Calculated properties

compound  symmetry  system  measured  method  calculated band gap Eg in the photovoltaic cell [eV]
BiSe₂ (bismuth diselenide)  C2/m  -  -  HSE06, with r2SCAN's spin-orbit correction  0.77
monoclinic GeAs  C2/m  -  band gap 0.8 eV (monoclinic layered, single crystal, 77 K, scanning tunnelling spectroscopy)  HSE06, with r2SCAN's spin-orbit correction  0.94
Ge₂SeS  P1̄  light: sun, lifetime: 1, gap: HSE06, bands: semilocal  Ge2SeS (alloy, Pnma): band gap 1.28 eV (optical absorption)  HSE06, with r2SCAN's spin-orbit correction  1.53
MgGeAs2  I-42d  light: sun, lifetime: 1, gap: HSE06, bands: semilocal  -  HSE06, with r2SCAN's spin-orbit correction  1.52